First-principles data

Within r²SCAN, Fe₃Ni₂N (space group P4₁32, No. 213) is found to have a Fe magnetic moment of 2.60 μ_B and a Ni magnetic moment of 0.87 μ_B.
Ti4MnSb2 (space group I4/mcm) was studied in r²SCAN, where its Ti magnetic moment equals 0.62 μ_B, its Mn magnetic moment equals -2.36 μ_B and its Sb magnetic moment equals -0.06 μ_B.
Within r²SCAN, CrSnSe₃ (space group R-3, No. 148) is found to have a Cr magnetic moment of 2.80 μ_B, a Sn magnetic moment of -0.06 μ_B and a Se magnetic moment of -0.14 μ_B.
Within r2SCAN+U, Rb₂NaUF₈ (space group I-4m2, No. 119) is found to have a U magnetic moment of 0.87 μ_B.
BaCrF₇ (space group P2₁/c, No. 14) was studied in r2SCAN+U, where its Cr magnetic moment equals 1.29 μ_B.
Within r2SCAN+rVV10, K₂CrNp₂S₆ (space group C2/m, No. 12) is found to have a Cr magnetic moment of 2.88 μ_B.
Within r²SCAN, Co₂FeGe (space group P4/mmm, No. 123) is found to have a Co magnetic moment of 1.53 μ_B and a Fe magnetic moment of 3.12 μ_B. Experimentally, Co2FeGe (Fm-3m) has an ordered moment of 2.56 μB (for Fe, 5 K, powder neutron diffraction).
VMoTe4 (space group P-6m2) was studied in r2SCAN+rVV10, where its V magnetic moment equals 1.18 μ_B.
ZrTa₂Fe₃ (space group P4/mmm, No. 123) was studied in r²SCAN, where its Zr magnetic moment equals -0.30 μ_B and its Ta magnetic moment equals -0.04 μ_B.
Ni₃Pt₂Cu₃ (space group Pmmm, No. 47) was studied in r²SCAN, where its Pt magnetic moment equals 0.19 μ_B.
Within r²SCAN, Ac₅NpN₆ (space group C2/m, No. 12) is found to have a Np magnetic moment of 2.28 μ_B.
SrHfVO5 (space group C2/c) was studied in r2SCAN+U, where its V magnetic moment equals 0.73 μ_B.
Ag₂MgMn₂O₆ (space group R-3, No. 148) was studied in r2SCAN+U, where its Mn magnetic moment equals 2.69 μ_B and its O magnetic moment equals -0.03 μ_B.
CoPd₃ (space group Imm2, No. 44) was studied in r²SCAN, where its Co magnetic moment equals 2.33 μ_B. Experiment gives CoPd3 (alloy, Fm-3m) an ordered moment of 2 μB (for Co, neutron diffuse scattering).
C₁₂H₂₂CoN₄O₆ (space group P-1, No. 2) was studied in r2SCAN+rVV10, where its Co magnetic moment equals 2.60 μ_B.
Cs2LiPdF6 (space group C2/m) was studied in r²SCAN, where its Pd magnetic moment equals 0.59 μ_B.
Na₂PbNpCl₈ (space group P2/m, No. 10) was studied in r2SCAN+rVV10, where its Np magnetic moment equals 2.86 μ_B.
Within r2SCAN+U+rVV10, Tl2AgMnBr6 (space group C2/m) is found to have an Ag magnetic moment of -0.18 μ_B and a Mn magnetic moment of 4.28 μ_B.
Within r2SCAN+U, Ca₇NiIr₂O₁₂ (space group R32, No. 155) is found to have a Ni magnetic moment of 1.67 μ_B and an Ir magnetic moment of -0.44 μ_B.
Within r²SCAN, UOS (space group P213) is found to have a U magnetic moment of 1.64 μ_B, an O magnetic moment of -0.06 μ_B and a S magnetic moment of -0.04 μ_B. Experimentally, UOS (P4/nmm) has an ordered moment of 1.9 μB (for U, 4.2 K, neutron diffraction at liquid-helium temperature).
Within r²SCAN, CrMn₂CoN (space group P4/mmm, No. 123) is found to have a Cr magnetic moment of -2.33 μ_B, a Mn magnetic moment of 3.16 μ_B and a Co magnetic moment of 1.95 μ_B.
V₃MoRh₂ (space group Cmmm, No. 65) was studied in r²SCAN, where its Mo magnetic moment equals -0.47 μ_B.
Sr₂MnPt₃Ge₄ (space group P-4m2, No. 115) was studied in r²SCAN, where its Mn magnetic moment equals 3.80 μ_B.
Within r2SCAN+rVV10, K₄PaNp₃S₈ (space group R-3m, No. 166) is found to have a Pa magnetic moment of 1.09 μ_B and a Np magnetic moment of 3.69 μ_B.
Within r2SCAN+U, K₂CeAlSi₄O₁₂ (space group C2/c, No. 15) is found to have a Ce magnetic moment of 0.94 μ_B.
Within r²SCAN, ZrNi₂Ir (space group P4/mmm, No. 123) is found to have a Zr magnetic moment of -0.05 μ_B, a Ni magnetic moment of 0.25 μ_B and an Ir magnetic moment of 0.08 μ_B.
Within r²SCAN, FeRh₄ZnAl₂ (space group P4/mmm, No. 123) is found to have a Fe magnetic moment of 3.43 μ_B and a Rh magnetic moment of 0.34 μ_B.
Within r2SCAN+rVV10, TlPuCl₄ (space group C2/c, No. 15) is found to have a Pu magnetic moment of 4.68 μ_B.
Within r2SCAN+U, AgCr2O6 (space group P-1) is found to have an Ag magnetic moment of -0.04 μ_B.
Within r2SCAN+U, Cs₂Cu₃NiF₁₀ (space group P-1, No. 2) is found to have a Ni magnetic moment of -1.72 μ_B.
EuMgPb (space group Pnma, No. 62) was studied in r²SCAN, where its Eu magnetic moment equals 6.92 μ_B and its Pb magnetic moment equals -0.06 μ_B.
Sr₃GeN (space group Pm-3m, No. 221) was studied in r2SCAN+rVV10, where its Ge magnetic moment equals 0.34 μ_B.